Calculated properties

1. aluminium monoselenide (AlSe) (space group C2/m, monoclinic): r2SCAN + spin-orbit coupling spin splitting of the valence band 0.00 meV, VB spin-splitting coefficient α 0.00 eV Å, conduction band spin-splitting energy 0.00 meV, spin-splitting coefficient αCB 0.00 eV Å
2. C₇H₈Br₂ (space group P1̄, triclinic): r2SCAN+rVV10 Pugh's ratio B/G 3.03, longitudinal speed of sound 2.62 km s⁻¹, transverse speed of sound 1.25 km s⁻¹, mean sound speed 1.41 km s⁻¹, characteristic Debye temperature Θ 185 K, glass limit of κ_lat 0.55 W m⁻¹ K⁻¹
3. U₂ScK₃S₆ (space group C2/m, monoclinic): r2SCAN+rVV10 μ0M 0.23 T, spin polarisation P(EF) 100 %
4. PuAc₂N₄ (space group I4/mmm, tetragonal): r2SCAN plasma frequency 1.68 eV, root mean square (RMS) electron velocity on the Fermi surface 2.67 ×10⁵ m/s, ρ·λ 48.9 ×10⁻¹⁶ Ω m², ωp,min 0.61 eV, highest plasma frequency ωp in any direction 2.01 eV, product of bulk resistivity and mean free path (ρ0λ) along the optimal axis 34.2 ×10⁻¹⁶ Ω m²
5. L12-ordered Pt₃Co: LDA average DOS within approximately ±0.2 eV of the Fermi level 1.464 states/eV per atom, average band velocity magnitude at EF 3.038 10⁵ m/s, spin polarization P close to the Fermi level -40.99 %, maximum local spin moment 1.989 μ_B; vs experiment: ordered moment = 1.64 μB (for Co, polarized neutron diffraction)
6. SnSi₆C₇ (space group R3, rhombohedral), neutral C interstitial (Cᵢ), 28 atoms/cell: AK13 total spin moment per cell 2 μ_B, maximum local spin moment 0.416 μ_B
7. Pm-3m ZrRh3(100) on Fm-3m BaO(100): r2SCAN+rVV10 shortest film–substrate distance 2.11 Å, dipole potential step across the interface 3.46 eV
8. W₂Sr₃N₆ (space group I4/mmm, tetragonal), fixed Ca₃W₂N₆ cell: r2SCAN calculated energy band gap 0.00 eV
9. B3 aluminium arsenide, Be–O complex (Be_Al–O_As): HSE06 binding energy (energy cost of separating the pair) for p-type limit, EF = Ev 1.05 eV, binding energy (energy cost of separating the pair) for EF = Ev + Eg/2 1.05 eV, binding energy (energy cost of separating the pair) for n-type limit, EF = Ec -0.27 eV, binding energy (energy cost of separating the pair) for neutral defects 2.47 eV
10. KRu₂P₄O₁₄ (space group P1̄, triclinic): HSE06 calculated energy band gap 0.50 eV
11. Na4UO2(CO3)3 (space group Cc): r2SCAN elastic constant C46 0.5 GPa
12. PdBiAgF₆ (space group P4₂nm, tetragonal): r2SCAN electron effective mass m* 17.00 m0
13. CsCuInBr6 (space group P1): r2SCAN+rVV10 effective mass of holes in a direction inclined at 7° to [11̄0] 4.3 m0, effective mass of holes in a direction inclined at 10° to [110] 12 m0, hole eff. mass (7° from ab-plane normal) 17 m0
14. SrBi2ZrO6 (space group R3), at 4 GPa: r2SCAN (remark: without LO-TO splitting) highest Γ-point phonon frequency 634 1/cm
15. pyrite-type zinc diselenide (space group Pa3̄, cubic), conduction electrons: HSE06 + spin-orbit coupling S (300 K, doping 1e+18 cm⁻³) -562 uV/K, S (300 K, doping 1e+19 cm⁻³) -365 uV/K, S (300 K, doping 1e+20 cm⁻³) -179 uV/K, S (300 K, doping 1e+21 cm⁻³) -53 uV/K
16. CuZn2AlS4 (space group I-42m): r2SCAN+D3(BJ)-ATM hole effective mass (harmonic mean over directions) 0.767 m0
17. MnC₁₂N₄H₈Se₂Cl₂ (space group P1̄, triclinic): HSE06 calculated Eg (direct) 2.71 eV
18. ZnEuSbF (space group P4/nmm, tetragonal), absolute temperature 300 K: r2SCAN 100 × F_cubic/F_harmonic at classical thermal displacements 24, percent 4-phonon contribution to τ⁻¹ of heat-carrying phonons 11, tunnelling contribution as a percentage of thermal conductivity 4
19. AgMn(SeO4)2 (space group C2/m): r2SCAN average net Bader charge per Ag atom 0.82 e, average net Bader charge per Mn atom 1.92 e, average net Bader charge per Se atom 2.97 e, average net Bader charge per O atom -1.08 e
20. Be₄IrV (space group F4̄3m, cubic), (1 1 1) slab: r2SCAN surface formation energy 2.63 J/m²
21. In₂ScSe₄ (space group R3̄m, rhombohedral): r2SCAN+rVV10 PDOS(EF) of scandium 3d orbitals per eV per atom of Sc 1.46, PDOS(EF) of indium 5s orbitals per eV per atom of In 0.46, PDOS(EF) of indium 5p orbitals per eV per atom of In 0.10, PDOS(EF) of selenium 4p orbitals per eV per atom of Se 0.21
22. Mg₃Ba₅Na₂H₁₈ (space group R3̄, rhombohedral): an estimate of Ce³⁺'s light (r2SCAN+U ΔSCF and a learned potential's force constants, scaled to measurement) predicted energy of the 5d–4f luminescence of Ce³⁺ 2.01 eV
23. amorphous In₀.₅₃Ga₀.₁₈Zn₀.₁₅Sn₀.₁₄O₁.₄₉₅: r2SCAN+rVV10 (remark: a learned potential made the glass) average Z*(Ga) 2.98 e, average Z*(In) 3.28 e, average Z*(O) -2.11 e, average Z*(Sn) 4.02 e, average Z*(Zn) 2.17 e
24. Ir₃Rh₂Sr (space group P6/mmm, hexagonal): r2SCAN density of states at the Fermi level with spin-orbit coupling 1.23 per eV per atom
25. Ga₄AgPd (space group Fddd, orthorhombic): r2SCAN interband imaginary permittivity ε″ at 3 eV 13, interband imaginary permittivity ε″ at 5 eV 4.8
26. CaPd5In2 (space group Immm): r2SCAN interband imaginary permittivity ε″ at 0.5 eV 81, interband imaginary permittivity ε″ at 0.75 eV 42, interband imaginary permittivity ε″ at 1 eV 25, interband imaginary permittivity ε″ at 1.25 eV 23, interband imaginary permittivity ε″ at 1.5 eV 25, interband imaginary permittivity ε″ at 2 eV 19
27. Al₄Mo (space group R3̄m, rhombohedral): HSE06 lowest zone-centre optic mode frequency (negative when imaginary) 82.21 1/cm
28. CaAu2Zn3 (space group P6/mmm): r2SCAN plasma frequency 6.45 eV, root mean square (RMS) electron velocity on the Fermi surface 8.99 ×10⁵ m/s, ρ·λ 12.0 ×10⁻¹⁶ Ω m², ωp,min 5.68 eV, highest plasma frequency ωp in any direction 7.76 eV, product of bulk resistivity and mean free path (ρ0λ) along the optimal axis 8.88 ×10⁻¹⁶ Ω m²
29. CoFeLa₂O₆ (space group R3̄, rhombohedral): r2SCAN (remark: doubtful) hole effective mass (harmonic mean over directions) 3.416 m0
30. Ni₅SrP₃ (space group Cmcm, orthorhombic), single Ni ↔ Sr site swap, charge: 0: r2SCAN (remark: ends as another defect, in which an exchanged atom lies far from the site that it was given) defect formation energy E_form of a closely spaced antisite pair 6.29 eV
31. SrBiO₅N (space group Cm, monoclinic): r2SCAN (remark: signs depend on the cell's orientation) Pockels tensor component r21 -1.95 pm/V, Pockels tensor component r42 1.17 pm/V, Pockels tensor component r33 -0.93 pm/V, Pockels tensor component r23 0.66 pm/V, Pockels tensor component r62 0.61 pm/V, Pockels tensor component r13 0.38 pm/V
32. thorium (Th) (space group Fm3̄m, cubic): r2SCAN, Reuss's bound at 300 K bulk modulus in the Reuss approximation at T = 300 K from the r2SCAN meta-GGA 52.8 GPa; vs experiment: bulk modulus = 54 GPa (fcc)